Simulation summary

Compound & Symmetry & Case & Theory & Remark & Result & experimental value \\
\hline
LuAl3C3 & P63/mmc & - & r2SCAN shifted to the HSE06 gap & - & computed blueshift of the absorption onset from the bandgap 1.31 eV; direct absorption onset at α = 10 μm⁻¹ 2.35 eV; absorption coefficient at 589 nm from direct transitions 3.8 per μm; ideal PCE at 0.5 μm absorber thickness (direct transitions only) 5.1 % & - \\
AcNpO$_{5}$ (actinium neptunium oxide) & Immm & - & r²SCAN & - & energy above the convex hull 0.0 meV atom⁻¹; cohesive energy of the solid 6.24 eV atom⁻¹; crystal density 7.12 g/cc; DFT+SOC formation energy -3.138 eV atom⁻¹ & - \\
YAg5Sb & P4/mmm & - & HSE & doubtful: it relaxed to a cell whose proportions differ from the given one's by over 8% & minimum optical phonon frequency ω$_{min}$ at the Γ point (imaginary modes negative) 13.64 cm⁻¹ & - \\
SrU$_{2}$S$_{6}$ (strontium uranium sulfide) & P-31m & - & r2SCAN+rVV10 & - & energy above the convex hull 72 meV atom⁻¹; cohesive energy of the solid 5.32 eV atom⁻¹; crystal density 5.00 g/cc; DFT+SOC formation energy -1.746 eV atom⁻¹ & - \\
C$_{6}$H$_{13}$ClN$_{2}$ & Cmc2$_{1}$ & pressure: 1 GPa & HSE06+D3(BJ) & doubtful & harmonic mean of the directional hole effective masses 6.033 m0 & - \\
potassium tetrafluoroargentate & I4/mcm & mobile electrons & r2SCAN + spin-orbit coupling & The electrons are so heavy that they may hop rather than move in bands, which the calculation assumes & thermopower at 600 K for a doping level of 1e+18 cm⁻³ -814 uV/K; thermopower at 600 K for a doping level of 1e+19 cm⁻³ -615 uV/K; thermopower at 600 K for a doping level of 1e+20 cm⁻³ -417 uV/K; thermopower at 600 K for a doping level of 1e+21 cm⁻³ -218 uV/K & - \\
LuHCl & R-3m & sheet, 1 layer & optPBE-vdW & - & cleaving energy 0.28 J/m2 & - \\
Zr-Au compound Zr$_{2}$Au$_{3}$ & I4/mmm & - & r²SCAN & - & volume-normalised absorption cross-section of a small spherical particle in water over 400–700 nm 14 μm²/μm³; volume-normalised absorption cross-section of a small spherical particle in water over 700–1350 nm 5.8 μm²/μm³ & - \\
Fe-Co compound Fe$_{3}$Co & Cmme & - & r2SCAN + spin-orbit coupling & - & anisotropy field 0.15 T; magnetic hardness parameter κ 0.17; spin magnetization 2.49 T & Fe3Co (phase not stated): saturation magnetisation 2.504 T (298 K) \\
PdAlPaO$_{6}$ (palladium aluminum protactinium oxide) & P312 & - & r²SCAN & - & band gap E$_{g}$ neglecting spin-orbit coupling (r2SCAN) 2.00 eV & - \\
PbRbIO$_{6}$ & P6$_{3}$22 & at a temperature of 600 K & r²SCAN & - & 50% thermal conductivity accumulation frequency 42 cm⁻¹; 90% thermal conductivity accumulation frequency 138 cm⁻¹ & - \\
W-Mn-Fe-Ga compound WMnFeGa & F-43m & - & r²SCAN & - & log-log slope of magnetic moment versus volume 1.71; inverse volume compressibility 169 GPa & - \\
La$_{2}$OTe$_{2}$ & Ibam & - & r2SCAN+rVV10 & - & stiffness matrix element C$_{11}$ 76.8 GPa; stiffness matrix element C$_{12}$ 57.0 GPa; stiffness matrix element C$_{13}$ 41.6 GPa; stiffness matrix element C$_{22}$ 107 GPa; stiffness matrix element C$_{23}$ 33.0 GPa; stiffness matrix element C$_{33}$ 135 GPa & - \\
Rb$_{2}$MnBr$_{4}$ (rubidium manganese bromide) & I4/mmm & - & GGA-PBEsol & not the ground state & minimum optical phonon frequency ω$_{min}$ at the Γ point (imaginary modes negative) 39.42 cm⁻¹ & - \\
HfTiMoPt & P4mm & - & GGA-PBEsol & - & minimum optical phonon frequency ω$_{min}$ at the Γ point (imaginary modes negative) 105.1 cm⁻¹ & - \\
HgZn(SeCN)4 & I-4 & - & r²SCAN & - & average volume per atom 22.3 Å^3/atom & volume 21.32 Å³/atom (293 K, diffraction) \\